Computed values

| crystal | space group | case | theory | remark | result | experimental value |
|---|---|---|---|---|---|---|
| Hg6ZnCd5Se4Te8 | Fmm2 | - | HSE | - | theoretical minimum direct energy gap 0.503 eV | - |
| triclinic CsSiS₃ | #2 | - | r²SCAN0 | - | theoretical minimum direct energy gap 4.425 eV | - |
| orthorhombic LaAuOS | #67 | - | evGW0@PBEsol | - | theoretical minimum direct energy gap 1.493 eV | - |
| rhombohedral HfSi₅C₆ | #146 | +3% equibiaxial strain in (0001), other strain components zero | GW (G0W0 from PBE) | - | theoretical minimum direct energy gap 2.911 eV | - |
| HfSnO4 | Cmmm | - | GGA-PBEsol | - | theoretical minimum direct energy gap 2.291 eV | - |
| tetragonal MgAl₂Se₄ | #111 | - | HSE06+D3(BJ) | - | theoretical minimum direct energy gap 3.293 eV | - |
| MgZn4Se2Te3 | R3m | - | HISS | - | theoretical minimum direct energy gap 1.966 eV; directional harmonic mean hole mass ⟨1/mh*⟩⁻¹ 0.323 m0 | - |
| hexagonal CsYO₂ | #194 | - | RS-DDH | - | theoretical minimum direct energy gap 5.141 eV | - |
| rhombohedral Ca₂TlIO₆ | #146 | - | LC-ωPBE | - | theoretical minimum direct energy gap 9.188 eV | - |
| cubic GaSbO₄ (gallium antimonate) | #216 | - | optB86b-vdW | - | theoretical minimum direct energy gap 1.679 eV | - |
| orthorhombic In₄PAsSb₂ | #39 | - | HSE | - | theoretical minimum direct energy gap 0.333 eV | - |
| tetragonal Ga₂AsBi | #122 | at 4.5 gigapascals | SOGGA11-X | - | theoretical minimum direct energy gap 1.706 eV | - |
| monoclinic WMoS₂Se₂ | #10 | - | HISS+SOC | - | theoretical minimum direct energy gap 1.835 eV; directional harmonic mean hole mass ⟨1/mh*⟩⁻¹ 0.748 m0 | WMoS2Se2 (alloy, P63/mmc): optical gap = 1.74 eV (nanostructure, UV-Vis absorbance) |
| rhombohedral AgAu₃Bi₄O₈ | #166 | - | GW (G0W0 from r²SCAN) | - | theoretical minimum direct energy gap 1.266 eV | - |
| CuCoSnSe4 | Imma | +3% biaxial strain in the (001) plane | HSEsol | - | theoretical minimum direct energy gap 0.851 eV | - |
| Sn3Ge3Se2Te4 | Cm | at 3 GPa | PBE0 | - | theoretical minimum direct energy gap 0.802 eV | - |
| trigonal Hf₂SnS₅Se | #156 | - | N12-SX | - | theoretical minimum direct energy gap 2.347 eV; median energy of optical transitions 6.095 eV | - |
| monoclinic C₂H₁₂Ga₂N₂ | #14 | at 2 gigapascals | HSE06+D3(BJ) | - | theoretical minimum direct energy gap 5.915 eV | - |
| LaInF6 | Fm-3m | +2% biaxial strain in the (001) plane | r²SCAN+D4 | - | theoretical minimum direct energy gap 6.715 eV | - |
| orthorhombic HfSn₃O₈ | #65 | (100)-plane biaxial strain: -2.25% | PBE0@PBE | - | theoretical minimum direct energy gap 4.774 eV | - |
| tetragonal NaLaSnO₄ | #129 | - | DD-r²SCANH | - | theoretical minimum direct energy gap 5.232 eV | - |
| cubic barium difluoride | - | (001)-plane biaxial strain: -3% | AM05 | - | theoretical minimum direct energy gap 7.217 eV | unstrained BaF2 (Fm-3m): smallest direct gap = 11.0 eV (far-UV reflectance) |
| orthorhombic C₂H₆Cl₅SeTa | #36 | shear strain of +3.38% between the [001] and [100] directions | PBE0 | - | theoretical minimum direct energy gap 3.987 eV | - |
| ZnO | P63mc | +1% biaxial strain in the (11-20) plane | r²SCAN0 | - | theoretical minimum direct energy gap 3.420 eV; elastic strain energy 1.576 meV per atom; average of the two in-plane principal stresses (tension taken as positive) 2.191 GPa | unstrained ZnO (wurtzite, P63mc): band gap = 3.2 eV |
| xenotime-type lutetium(III) phosphate | - | at 6 gigapascals | HSEsol | - | theoretical minimum direct energy gap 8.187 eV | LuPO4 (I41/amd) at ambient pressure: band gap = 8.27 eV (approximate value) |
| orthorhombic AlNbO₄ (aluminum orthoniobate) | #65 | - | HSE | - | theoretical minimum direct energy gap 3.052 eV | - |
| BaBiO2I | I4mm | +6.75% shear strain between [100] and [001] | GLLB-SC | - | theoretical minimum direct energy gap 4.147 eV | - |
| trigonal GaAl₅P₃As₃ | #156 | - | ωB97X | - | theoretical minimum direct energy gap 6.912 eV | - |
| tetragonal lead(II) titanate | - | - | DFT-LDA | - | theoretical minimum direct energy gap 1.931 eV | - |
| tetragonal GaAlPN | #115 | - | mBEEF | doubtful: the gap is so narrow that the bands may be crossed or inverted | theoretical minimum direct energy gap 0.141 eV | - |
| monoclinic MgGaSiN₃ | #9 | (001)-plane biaxial strain: +1% | GGA-PBEsol | - | theoretical minimum direct energy gap 3.449 eV | - |
| chalcopyrite silver gallium ditelluride | - | (001)-plane biaxial strain: +0.5% | r²SCAN0 | - | theoretical minimum direct energy gap 2.001 eV | unstrained AgGaTe2 (I-42d): band gap = 1.36 eV |